Computed values

r2SCAN with HSE06 band edges run on Ca3Ge2P4 in P21/c, S on P's site, site 4e at 0.0 0.56 0.75, in the growth that favours it most (remark: further charges may be stable) finished: formation energy with Fermi level in mid gap = 0.88 eV
r2SCAN+rVV10 run on orthorhombic Sr6Bi3O in Cmc21, No. 36 finished: volume = 39 Å³ per atom
r²SCAN run on monoclinic ordered Hg0.6Zn0.4Se in Cm, No. 8, +2% uniaxial strain along [100] finished: lattice constant a = 14.30 Å, lattice constant b = 4.192 Å, lattice constant c = 10.36 Å, density = 6.978 g/cm³, mean distance to the nearest neighbour = 2.529 Å, shortest distance from Hg to its first shell of neighbours = 2.671 Å
r²SCAN run on monoclinic Rb2CmO3 in C2/m, No. 12 finished: states at the Fermi level = 0.48 per eV per atom
r²SCAN run on rhombohedral potassium hexafluoroaurate (KAuF6) in R-3m, No. 166, (10-10) face, outermost layer F, subsurface 2 F and KAu finished: computed gap at face = 2.61 eV
HSE06 + SOC run on rhombohedral CoAuS2 in R-3m, No. 166, CB electrons finished: Seebeck coefficient at 900 K (doping 1e+18 per cm³) = -746 μV/K, Seebeck coefficient at 900 K (doping 1e+19 per cm³) = -560 μV/K, Seebeck coefficient at 900 K (doping 1e+20 per cm³) = -364 μV/K, Seebeck coefficient at 900 K (doping 1e+21 per cm³) = -185 μV/K
r²SCAN run on tetragonal Ag4SbSe in P4/mmm, No. 123 finished: wavelength (dip in reflectance) = 420 nm, reflectance (dip in reflectance) = 32 %
DSH run on tetragonal Na2TlAsO4 in I-42m, No. 121, on the lattice of Na2TlPO4 finished: computed smallest direct gap = 5.711 eV
r²SCAN run on monoclinic Sc5O in C2/c, No. 15 finished: elongation of the equilibrium shape = 1.03, flatness of the equilibrium shape = 1.04, share of the equilibrium shape on its main form of face = 17 %, mean surface energy of the equilibrium shape = 1.25 J/m², formation energy of a 5 nm particle = -0.781 eV per atom, sphericity of the equilibrium shape = 0.96
a hybrid's calculation of manganese's light (HSE06 ΔSCF on r2SCAN+U's structure, scaled to measurement) run on tetragonal Cs2MgCl4 in I4/mmm, No. 139 finished: energy of Mn²⁺'s emission = 2.1 eV
PBEsol+D3(BJ) run on tetragonal ordered MgSe0.2Te0.8 in I-4m2, No. 119 finished: elastic Debye temperature = 190.6 K
r2SCAN+rVV10 run on orthorhombic YBi2 in Pnma, No. 62 finished: absorption of a small sphere in water (400 to 700 nm) = 12 μm²/μm³, absorption of a small sphere in water (700 to 1350 nm) = 4.3 μm²/μm³
r²SCAN run on trigonal Eu2MgH6 in P-3m1, No. 164 finished: nearest neighbours (Mg–H) = 1.93 Å, nearest neighbours (Eu–H) = 2.48 Å
r²SCAN run on Ba4AlSbO8 in Cmmm, at 600 K finished: lattice thermal conductivity = 2.5 W/(m K), isotopically pure lattice thermal conductivity = 2.5 W/(m K), lattice thermal conductivity in 100 nm grains = 2.0 W/(m K), lattice thermal diffusivity = 0.99 mm²/s, isochoric heat capacity = 2.56 MJ/(m³ K), heat capacity weighted anharmonic linewidth percent of frequency = 5.9
LDA run on hcp Tc in P63/mmc finished: lattice constant a = 2.710 Å, lattice constant c = 4.331 Å [expt.: a = 2.738, c = 4.394 Å (hP2, 298 K)]
r2SCAN+rVV10 with HSE06 band edges run on tetragonal MgHg2CdTe4 in I-42m, No. 121, N incorporated on the Te sublattice, in the growth that favours it most (remark: further charges may be stable) finished: formation energy with Fermi level at valence band top (charge +1) = 3.93 eV, formation energy with Fermi level at valence band top (charge -1) = 4.00 eV